Simulation summary

* Nb2MoRu in P4/mmm: DFT-LDA average DOS within approximately ±0.2 eV of the Fermi level 0.445 states/eV per atom, average Fermi velocity 5.805 10⁵ m/s
* 1T-PdSe2 in P-3m1, No. 164, -1.2% strain applied along the [0001] axis: HSE12s average DOS within approximately ±0.2 eV of the Fermi level 0.297 states/eV per atom, average Fermi velocity 5.155 10⁵ m/s
* Mg3NbAu4 in P4/mmm: mTASK average DOS within approximately ±0.2 eV of the Fermi level 0.352 states/eV per atom
* monoclinic Ca2 I1 O5 in C2, No. 5: r²SCAN+D3(BJ)-ATM average DOS within approximately ±0.2 eV of the Fermi level 0.365 states/eV per atom
* tetragonal Al1 Mg4 in I4/m, No. 87: hybrid DFT (HSE06) average DOS within approximately ±0.2 eV of the Fermi level 0.350 states/eV per atom
* tetragonal P1 Se1 U1 in P4/nmm, No. 129, +2.4% strain along the [001] axis, no transverse cell relaxation: DFT (PBEsol) average DOS within approximately ±0.2 eV of the Fermi level 1.969 states/eV per atom, spin polarisation of the electronic states near the Fermi level 81.86 %, largest local spin magnetic moment μ_spin 1.873 μ_B, energy relative to the unstrained structure 4.195 meV per atom, σ (uniaxial, tension positive) 2.682 GPa; vs experiment: unstrained P1 Se1 U1 (P4/nmm): ordered moment 1.35 μB (for U, 4 K, neutron powder diffraction)
* rhombohedral Al2 Ga1 Ni4 Y1 in R-3m, No. 166, (11-20) slab, 10.0 Å thick: DFT (PBEsol) average DOS within approximately ±0.2 eV of the Fermi level 0.585 states/eV per atom
* tetragonal Al3 Co1 Pt1 Ru1 in P4mm, No. 99, +3% isotropic strain within the (001) plane: DFT (r2SCAN) average DOS within approximately ±0.2 eV of the Fermi level 0.292 states/eV per atom, spin polarisation of the electronic states near the Fermi level -2.29 %, largest local spin magnetic moment μ_spin 0.754 μ_B
* HgAsP in C2: BEEF-vdW (remark: doubtful) average DOS within approximately ±0.2 eV of the Fermi level 0.298 states/eV per atom
* hexagonal Fe1 Pd5 in P-62m, No. 189: rSCAN average DOS within approximately ±0.2 eV of the Fermi level 0.671 states/eV per atom, spin polarisation of the electronic states near the Fermi level -53.33 %, largest local spin magnetic moment μ_spin 3.531 μ_B
* cubic Cl3 K1 Ni1 in Pm-3m, No. 221: DFT-LDA (remark: not the ground state; doubtful) average DOS within approximately ±0.2 eV of the Fermi level 0.317 states/eV per atom
* cubic Al1 Fe1 Mn2 in Fm-3m, No. 225: AM05 (remark: not the ground state) average DOS within approximately ±0.2 eV of the Fermi level 1.071 states/eV per atom, average Fermi velocity 1.325 10⁵ m/s, spin polarisation of the electronic states near the Fermi level 51.24 %, largest local spin magnetic moment μ_spin 2.540 μ_B